NbV2 in P63/mmc / DFT (r2SCAN) / hull distance 0.0 meV per atom / cohesive energy per atom 5.32 eV atom⁻¹ / DOS(EF) 0.84 per eV per atom / band-structure Sommerfeld coefficient γ_band 5.94 mJ/(mol K²) / volumetric mass density 7.15 g/cm3
InSTl in P21/m / r2SCAN+rVV10 / hull distance 56 meV per atom / cohesive energy per atom 3.11 eV atom⁻¹ / DOS(EF) 0.012 per eV per atom / band-structure Sommerfeld coefficient γ_band 0.09 mJ/(mol K²) / volumetric mass density 7.01 g/cm3 / formation energy E_f calculated with spin–orbit coupling (SOC) -0.390 eV atom⁻¹
Nb2WMn in P4/mmm / DFT (r2SCAN) / hull distance 80 meV per atom / cohesive energy per atom 5.98 eV atom⁻¹ / DOS(EF) 0.61 per eV per atom / band-structure Sommerfeld coefficient γ_band 5.72 mJ/(mol K²) / volumetric mass density 10.89 g/cm3 / formation energy E_f calculated with spin–orbit coupling (SOC) 0.043 eV atom⁻¹
CHf3NSn in P-3m1 / DFT (r2SCAN) / hull distance 54 meV per atom / cohesive energy per atom 6.93 eV atom⁻¹ / DOS(EF) 0.19 per eV per atom / band-structure Sommerfeld coefficient γ_band 2.70 mJ/(mol K²) / volumetric mass density 12.34 g/cm3 / formation energy E_f calculated with spin–orbit coupling (SOC) -1.139 eV atom⁻¹
Co2MnSn in P4/mmm / DFT (r2SCAN) / hull distance 89 meV per atom / cohesive energy per atom 4.03 eV atom⁻¹ / DOS(EF) 0.60 per eV per atom / band-structure Sommerfeld coefficient γ_band 5.64 mJ/(mol K²) / volumetric mass density 9.11 g/cm3 / formation energy E_f calculated with spin–orbit coupling (SOC) -0.042 eV atom⁻¹; vs expt.: Co2MnSn (Fm-3m): formation enthalpy = -62.41 kJ/mol, or -0.1617 eV/atom (powder, 298 K, high-temperature direct synthesis calorimetry)
CoGeLa2 in P21/m / DFT (r2SCAN) / hull distance 170 meV per atom / cohesive energy per atom 4.54 eV atom⁻¹ / DOS(EF) 0.67 per eV per atom / band-structure Sommerfeld coefficient γ_band 6.32 mJ/(mol K²) / volumetric mass density 6.55 g/cm3
CoRh2Te2 in Ibam / DFT (r2SCAN) / hull distance 149 meV per atom / cohesive energy per atom 4.20 eV atom⁻¹ / DOS(EF) 0.60 per eV per atom / band-structure Sommerfeld coefficient γ_band 7.10 mJ/(mol K²) / volumetric mass density 9.96 g/cm3 / formation energy E_f calculated with spin–orbit coupling (SOC) -0.156 eV atom⁻¹
SrCa4Ag2 in P21/m / DFT (r2SCAN) / hull distance 41 meV per atom / cohesive energy per atom 2.42 eV atom⁻¹ / DOS(EF) 0.83 per eV per atom / band-structure Sommerfeld coefficient γ_band 13.65 mJ/(mol K²) / volumetric mass density 3.19 g/cm3
Ni4Ge3Si in P21/m / DFT (r2SCAN) / hull distance 21 meV per atom / cohesive energy per atom 4.67 eV atom⁻¹ / DOS(EF) 0.27 per eV per atom / band-structure Sommerfeld coefficient γ_band 5.12 mJ/(mol K²) / volumetric mass density 7.71 g/cm3
Ca2BiPtO6 in P21/c / DFT (r2SCAN) / hull distance 61 meV per atom / cohesive energy per atom 4.76 eV atom⁻¹ / DOS(EF) 0.08 per eV per atom / band-structure Sommerfeld coefficient γ_band 1.8 mJ/(mol K²) / volumetric mass density 7.39 g/cm3 / formation energy E_f calculated with spin–orbit coupling (SOC) -1.809 eV atom⁻¹
Rh3RuZr4 in I4/mmm / DFT (r2SCAN) / hull distance 66 meV per atom / cohesive energy per atom 6.44 eV atom⁻¹ / DOS(EF) 0.79 per eV per atom / band-structure Sommerfeld coefficient γ_band 14.88 mJ/(mol K²) / volumetric mass density 9.15 g/cm3
CrLiRbTe3 in P21/m / r2SCAN+rVV10 / hull distance 68 meV per atom / cohesive energy per atom 3.06 eV atom⁻¹ / DOS(EF) 0.24 per eV per atom / band-structure Sommerfeld coefficient γ_band 3.42 mJ/(mol K²) / volumetric mass density 4.96 g/cm3 / formation energy E_f calculated with spin–orbit coupling (SOC) -0.778 eV atom⁻¹
Co5NiSe12 in C2/m / r2SCAN+rVV10 / hull distance 54 meV per atom / cohesive energy per atom 3.77 eV atom⁻¹ / DOS(EF) 0.50 per eV per atom / band-structure Sommerfeld coefficient γ_band 21.1 mJ/(mol K²) / volumetric mass density 6.58 g/cm3
InMg8Ni2 in C2/m / DFT (r2SCAN) / hull distance 69 meV per atom / cohesive energy per atom 2.35 eV atom⁻¹ / DOS(EF) 0.36 per eV per atom / band-structure Sommerfeld coefficient γ_band 9.3 mJ/(mol K²) / volumetric mass density 3.20 g/cm3
La4AgIn in P4/mmm / DFT (r2SCAN) / hull distance 49 meV per atom / cohesive energy per atom 3.80 eV atom⁻¹ / DOS(EF) 0.78 per eV per atom / band-structure Sommerfeld coefficient γ_band 11.04 mJ/(mol K²) / volumetric mass density 6.58 g/cm3
TlCr2Te4 in R-3m / r2SCAN+rVV10 / hull distance 12 meV per atom / cohesive energy per atom 3.24 eV atom⁻¹ / DOS(EF) 0.30 per eV per atom / band-structure Sommerfeld coefficient γ_band 4.97 mJ/(mol K²) / volumetric mass density 7.16 g/cm3 / formation energy E_f calculated with spin–orbit coupling (SOC) -0.386 eV atom⁻¹
AsNpTe in P21/m / r2SCAN+rVV10 / hull distance 0.0 meV per atom / cohesive energy per atom 4.63 eV atom⁻¹ / DOS(EF) 0.26 per eV per atom / band-structure Sommerfeld coefficient γ_band 1.86 mJ/(mol K²) / volumetric mass density 9.34 g/cm3 / formation energy E_f calculated with spin–orbit coupling (SOC) -1.088 eV atom⁻¹
Ca3Ga4Mg4 in Immm / DFT (r2SCAN) / hull distance 18 meV per atom / cohesive energy per atom 2.59 eV atom⁻¹ / DOS(EF) 0.56 per eV per atom / band-structure Sommerfeld coefficient γ_band 14.4 mJ/(mol K²) / volumetric mass density 3.19 g/cm3
LiRuSn4 in I4/mcm / DFT (r2SCAN) / hull distance 0.0 meV per atom / cohesive energy per atom 3.71 eV atom⁻¹ / DOS(EF) 0.37 per eV per atom / band-structure Sommerfeld coefficient γ_band 5.28 mJ/(mol K²) / volumetric mass density 7.80 g/cm3 / formation energy E_f calculated with spin–orbit coupling (SOC) -0.222 eV atom⁻¹
CaRhY in I4mm / r2SCAN+rVV10 / hull distance 124 meV per atom / cohesive energy per atom 4.58 eV atom⁻¹ / DOS(EF) 0.46 per eV per atom / band-structure Sommerfeld coefficient γ_band 3.27 mJ/(mol K²) / volumetric mass density 5.00 g/cm3
V3WMn4 in Pmmm / DFT (r2SCAN) / hull distance 83 meV per atom / cohesive energy per atom 4.45 eV atom⁻¹ / DOS(EF) 0.68 per eV per atom / band-structure Sommerfeld coefficient γ_band 12.88 mJ/(mol K²) / volumetric mass density 8.57 g/cm3 / formation energy E_f calculated with spin–orbit coupling (SOC) -0.089 eV atom⁻¹
Au2Mg8Sn in Cm / DFT (r2SCAN) / hull distance 74 meV per atom / cohesive energy per atom 2.48 eV atom⁻¹ / DOS(EF) 0.30 per eV per atom / band-structure Sommerfeld coefficient γ_band 7.7 mJ/(mol K²) / volumetric mass density 5.17 g/cm3 / formation energy E_f calculated with spin–orbit coupling (SOC) -0.325 eV atom⁻¹
TiV5 in P-1 / DFT (r2SCAN) / hull distance 38 meV per atom / cohesive energy per atom 4.64 eV atom⁻¹ / DOS(EF) 1.01 per eV per atom / band-structure Sommerfeld coefficient γ_band 14.34 mJ/(mol K²) / volumetric mass density 5.99 g/cm3
Ba2Cu4Zn5 in C2/m / DFT (r2SCAN) / hull distance 91 meV per atom / cohesive energy per atom 2.54 eV atom⁻¹ / DOS(EF) 0.43 per eV per atom / band-structure Sommerfeld coefficient γ_band 11.1 mJ/(mol K²) / volumetric mass density 6.38 g/cm3